Zr2TiInN (P4/mmm) was studied in DFT (r2SCAN), where its unscreened plasma energy of free electrons equals 1.89 eV, its least unscreened plasma energy over polarisations equals 1.59 eV, its lowest plasmon equals 15.92 eV, its sunlight absorbed by an opaque piece equals 47 %, its daylight through a 10 nm film equals 20 % and its width of hyperbolic range equals 0.00 eV.
Electrons in NbSeCl3 (P2/c) was studied in r2SCAN + spin-orbit coupling (remark: The undoped crystal's own electrons and holes change the coefficient by 10 μV/K or more up to 10¹⁹ per cm³ at 900 K, and the second set's often at heavier doping and lower temperature too. Those values hang on the gap, and on giving electrons and holes the same relaxation time. r2SCAN usually makes a gap too narrow. HSE06 gives these bands a gap of 1.81 eV), where its highest power factor over relaxation time (300 K) equals 6.8 ×10¹⁰ W/(m K² s), its highest power factor over relaxation time (600 K) equals 10 ×10¹⁰ W/(m K² s) and its highest power factor over relaxation time (900 K) equals 11 ×10¹⁰ W/(m K² s).
Ti_i diffusion in rutile stannic oxide (q = +3, unpaired electrons: 1) was studied in RPA+ on HSE06's orbitals (remark: At the lowest form or the saddle a carrier is only weakly bound, and spreads over much of the supercell; this method missed its lab check), where its migration barrier (along [0 0 1]) equals 1.06 eV.
RbLiNpCl6 (P-31c) was studied in r2SCAN+U, where its energy above hull equals 0.0 meV/atom and its density equals 3.12 g/cm³.
orthorhombic platinum monogermanide was studied in rev-vdW-DF2, where its energy of formation equals -0.5 eV/atom. In experiments on PtGe (Pnma), the formation enthalpy is -90.79 kJ/mol (direct synthesis calorimetry).
Within a learned potential, on a structure that the potential relaxed and DFT didn't, Bi2OF4 (R-3m) is found to have a volume by a learned potential, on a structure that it relaxed and DFT didn't of 15.98 Å³ per atom, a formation energy by a learned potential, on a structure that it relaxed and DFT didn't of -2.020 eV per atom and an energy above rivals by a learned potential, on a structure that it relaxed and DFT didn't of 117 meV per atom.
Hf2TiSe6 (C2/m) (+1% uniaxial strain along [010]) was studied in HSE06+D3, where its lattice constant a equals 14.04 Å, its lattice constant b equals 3.713 Å, its lattice constant c equals 8.943 Å, its density equals 6.581 g/cm³, its mean distance to the nearest neighbour equals 2.599 Å and its shortest distance from Se to its first shell of neighbours equals 2.553 Å.
Ti2AlB6 (P6/mmm) was studied in DFT (r2SCAN), where its resistivity times mean free path along worst axis equals 20.4 ×10⁻¹⁶ Ω m².